Formula & Symmetry & Case & experimental value & Method & Remark & Result \\
\hline
monoclinic Na2B12H12 & - & free carriers (electrons) & - & HSE06 + SOC & - & thermoelectric power at 900 K and a carrier density of 1e+18 cm⁻³ -562 μV K⁻¹; thermoelectric power at 900 K and a carrier density of 1e+19 cm⁻³ -365 μV K⁻¹; thermoelectric power at 900 K and a carrier density of 1e+20 cm⁻³ -179 μV K⁻¹ \\
MoRh2Pt6 & P42/mnm & - & - & DFT (r2SCAN) & - & mean Bader basin volume V_Bader of Mo 11.7 Å^3; mean Bader basin volume V_Bader of Rh 13.6 Å^3; mean Bader basin volume V_Bader of Pt 15.8 Å^3 \\
Li2Ti3O7 & P21/m & - & - & DFT (r2SCAN) & - & electron polaron level depth (E_CBM − ε_pol) 1.20 eV; self-trapping energy E_ST for electrons 0.43 eV; depth of the self-trapped electron level on Ti 1.20 eV \\
ScTi5Ga6 & C2/m & - & - & DFT (r2SCAN) & - & Sc 3d orbital occupancy per atom 2.0; occupied Sc 3d band center relative to the Fermi level -2.12 eV; Ti 3d orbital occupancy per atom 2.9; occupied Ti 3d band center relative to the Fermi level -1.53 eV; Ga 4s orbital occupancy per atom 1.1; occupied Ga 4s band center relative to the Fermi level -6.96 eV \\
MgZn2O3 & Imm2 & - & MgZn2O3 (alloy, P63mc): band gap 3.99 eV (film, optical transmission) & hybrid DFT (HSE06) & - & calculated minimum direct band gap 3.21 eV; calculated E_g^SOC 3.20 eV \\
MnZr(BO3)2 & R-3 & - & - & r2SCAN+U & - & Zr quadrupolar coupling constant C_Q (absolute value) 19.8 MHz; highest nuclear quadrupole resonance frequency of zirconium 5.95 MHz; V_zz(B) 2.73 ×10²¹ V/m²; asymmetry parameter η of the B EFG tensor 0.00; B quadrupolar coupling constant C_Q (absolute value) 2.68 MHz; highest nuclear quadrupole resonance frequency of boron 1.34 MHz \\
Y3Ru4Ga4 & I-43m & - & - & DFT (r2SCAN) & - & calculated E_gap 0.00 eV \\
Mn6GaGe & P4/mmm & under biaxial strain of -2% in the (100) plane & - & hybrid DFT (HSE06) & doubtful & volume 15.9 A^3/atom \\
Au2SiS3 & Cmc21 & - & - & r2SCAN+rVV10 shifted to the HSE06 gap & - & index of refraction along a at a wavelength of 589 nm 2.66; refractive index along the b axis at 589 nm 2.81; c-axis refractive index at 589 nm 2.93 \\
Sr2Mg3Au6 & R-3c & - & - & DFT (r2SCAN) & - & V_zz(Sr) 2.70 ×10²¹ V/m²; asymmetry parameter η of the Sr EFG tensor 0.00; Sr quadrupolar coupling constant C_Q (absolute value) 19.9 MHz; highest nuclear quadrupole resonance frequency of strontium 3.31 MHz; V_zz(Mg) 1.55 ×10²¹ V/m²; asymmetry parameter η of the Mg EFG tensor 0.83 \\
CaNi2Si3 & C2/m & - & - & DFT (r2SCAN) & - & Fermi-level density of states 0.24 per eV per atom \\
Rb2SrO2 & P-3m1 & - & - & DFT-PBEsol & - & volume 25.2 A^3/atom \\
Mg3CdTe4 & P-43m & - & - & DFT (r2SCAN) & - & minimum optical phonon frequency ω_min at the Γ point (imaginary modes negative) 46.18 cm^-1 \\
BaCaTi2N4 & P4mm & - & - & DFT (r2SCAN) & signs depend on the cell's orientation & linear electro-optic coefficient r51 -1.15 pm/V; linear electro-optic coefficient r13 -0.80 pm/V; linear electro-optic coefficient r33 0.11 pm/V \\
ferrosilite (FeSiO3) & Pbca & - & - & r2SCAN+U & - & magnetic moment per atom 0.00 μB per atom \\
Be(H2PO2)2 & P41212 & H(i) & - & hybrid DFT (HSE06) & further charges may be stable & trap level E_t − E_v (−/+) 4.32 eV; trap depth E_c − E_t (−/+) 3.20 eV \\